DFT results

Re(0001) bonded to layered boron nitride-type BN(0001); r²SCAN+rVV10 with HSE06 band edges; n-type barrier height 2.76 eV
LaNiPdSn₂ (P4/nmm, No. 129); r²SCAN; number of electrons in occupied 5d states per La atom 2.1; EF-referenced center of mass of the occupied La 5d partial DOS -2.26 eV; number of electrons in occupied 4f states per La atom 0.2; EF-referenced center of mass of the occupied La 4f partial DOS -1.65 eV; number of electrons in occupied 3d states per Ni atom 8.9; EF-referenced center of mass of the occupied Ni 3d partial DOS -1.62 eV
gallium orthotantalate (GaTaO₄) (Cmmm, No. 65); HSE; calculated bandgap 3.59 eV [experiment: GaTaO4 (P2/c): band gap = 4.61 eV (powder, diffuse reflectance)]
Ni₂W(CN)₈ (I4/mcm, No. 140); r²SCAN; dimensionless Fröhlich coupling strength for electrons 0.282; electron polaron binding energy 19 meV; polaron effective mass m*p (electron) 2.4 m_e; hole Fröhlich coupling constant 0.237; hole polaron binding energy 16 meV; polaron mass for holes 1.6 m_e
Cu₃Co₄ZrO₁₂ (Im3̄, No. 204); r²SCAN+U; slope of ln(magnetic moment) vs. ln(volume) 6.16; bulk modulus (K) 251 GPa
LaCoIn₂Te (P4/mmm, No. 123); r²SCAN+rVV10; perceptual lightness L* 73; a* value 1; CIELAB yellow-blue coordinate b* -5; colour coordinate C* (CIELAB) 5
TlAsOF₄ (P2₁/c, No. 14); r²SCAN; number of electrons in occupied 4p states per As atom 1.0; VBM-referenced center of mass of the occupied As 4p partial DOS -5.71 eV; number of electrons in occupied 2p states per O atom 4.9; VBM-referenced center of mass of the occupied O 2p partial DOS -2.12 eV; number of electrons in occupied 2p states per F atom 5.5; VBM-referenced center of mass of the occupied F 2p partial DOS -3.25 eV
Ba₂Ag₃InGa₄ (P4̄m2, No. 115); r²SCAN; ρ × λ (worst axis) 36.7 ×10⁻¹⁶ Ω m²
LaSc2Ir2 (I4/mmm); r²SCAN; avg. Bader charge (La) 1.54 e; avg. Bader charge (Sc) 1.44 e; avg. Bader charge (Ir) -2.21 e
Sc2Zn3Al (P63/mmc); r²SCAN; density of states at the Fermi level 0.67 per eV per atom
BaIr2O6 (P-31m); r²SCAN; shear modulus G 33.3 GPa; E-modulus 89.6 GPa; Poisson ratio (ν) 0.34; D_calc 7.55 g/cc; bulk modulus (K) 81.5 GPa; universal anisotropy index A^U 1.7
weberite-type Ag2MgCrF7 (Imma); r²SCAN+U; ΔE_hull 0.0 meV per atom; D_calc 4.94 g/cc
Re₃B (Cmcm, No. 63); r²SCAN; optical dielectric constant (real part, 633 nm) 2.6; Im(ε) at 633 nm 33
monoclinic MoO₂(010)/tetragonal PbTiO₃(100) interface; r²SCAN+rVV10 (remark: this method failed a lab check: work of separation); work of separation W_sep 1.47 J/m²
Si₃GeTe₄I₄ (P1, No. 1); r²SCAN+D3(BJ); wavenumber of the lowest-lying optical phonon at the Brillouin zone centre (negative if imaginary) 27.71 cm⁻¹
boron monosulfide (BS) (P3̄m1, No. 164); PBEsol0; calculated bandgap 3.63 eV [experiment: BS (rhombohedral (r-BS), R-3m): optical gap = 3.1 eV (powder, absorption onset at 400 nm, p-type, UV-vis absorption)]
MgCu₂P₂ (P3̄m1, No. 164); r²SCAN; intraband plasma frequency 5.52 eV; root-mean-square Fermi velocity 6.34 ×10⁵ m/s; λ × ρ0 10.4 ×10⁻¹⁶ Ω m²; lowest Drude plasma frequency 3.85 eV; plasma frequency along the direction where it is highest 6.19 eV; ρλ product along the best axis 8.40 ×10⁻¹⁶ Ω m²
HfZrPd₂Sn₂ (Pm, No. 6); r²SCAN shifted to the HSE06 gap; refractive index at 589 nm normal to the ab plane 4.75; b-axis refractive index at 589 nm 4.77; na(589 nm) 4.80
Rb₃FeSe₄ (C2, No. 5); r²SCAN+rVV10; ΔE to next VB (same spin) 0.26 eV
Ag₂Mn₂InS₆ (C2/m, No. 12); r²SCAN+SOC; magnetic anisotropy energy density 0.092 MJ/m³; E_MAE 0.061 meV per magnetic atom; anisotropy field 0.60 T; magnetic hardness parameter 0.88; theoretical maximum energy product 29 kJ/m³; spin part of the magnetisation 0.38 T
AgTe₃ (Im3̄m, No. 229); r²SCAN+rVV10; avg. Bader vol. (Ag) 21.4 Å^3; avg. Bader vol. (Te) 30.2 Å^3
Ba₂HCl₃ (Ibam, No. 72); r²SCAN+rVV10; avg. Bader charge (Ba) 1.57 e; avg. Bader charge (H) -0.71 e; avg. Bader charge (Cl) -0.81 e
ZnTe(001) with a Pd₂Si overlayer; r²SCAN with HSE06 band edges (remark: this method failed a lab check: a barrier's change between two contacts on one III–V crystal; this method failed a lab check: a barrier's change between two nitrides or other such compounds on Si or Ge); n-type barrier height 1.09 eV; p-type barrier height 0.86 eV
CaLaCuTeSe₂ (Cmcm, No. 63); r²SCAN+rVV10; electron effective mass along a 0.41 m_e; electron effective mass along the c axis 1.1 m_e; me* along b 1.9 m_e
C₆H₆B₂O₄F₂ (P1̄, No. 2); r²SCAN+rVV10; avg. Bader vol. (C) 10.2 Å^3; avg. Bader vol. (H) 3.1 Å^3; avg. Bader vol. (B) 1.9 Å^3; avg. Bader vol. (O) 16.5 Å^3; avg. Bader vol. (F) 13.4 Å^3
fcc Ir (Fm-3m); optB86b-vdW; mean atomic volume 14.4 A^3/atom [experiment: volume = 14.15 Å³/atom (diffraction)]
Sr₂PdGe₃ (Fmmm, No. 69); r²SCAN; unscreened free-carrier plasma energy ħω_p 3.08 eV; unscreened plasma energy (minimum over polarisation directions) 1.87 eV; position of the lowest plasmon resonance 12.66 eV; αs (opaque sample) 56 %; visible light transmittance of a 10 nm film 36 %; hyperbolic bandwidth 0.12 eV
GaInO2 (R-3m); GGA-PBEsol; enthalpy of formation -1.19 eV/atom
Ag (Fm-3m); r²SCAN; maximum phonon frequency 166 cm⁻¹; average phonon frequency 106 cm⁻¹; ΘD from the first moment of the phonon DOS 204 K; width of the largest phonon bandgap 0 cm⁻¹; ZPVE 19.8 meV per atom; isochoric specific heat capacity (298 K) 0.226 J g⁻¹ K⁻¹ [experiment: Debye temperature = 225 K (fcc, bulk value)]
NdOs2B2 (Fddd); r²SCAN; shear modulus G 65.8 GPa; E-modulus 178 GPa; Poisson ratio (ν) 0.36; D_calc 12 g/cc; bulk modulus (K) 205 GPa; universal anisotropy index A^U 0.79
Y2Hf2RuIr3 (I4mm); HSEsol; calculated bandgap 0.00 eV
Cs₃WO₃N (P2₁3, No. 198); r²SCAN; enthalpy of formation -1.78 eV/atom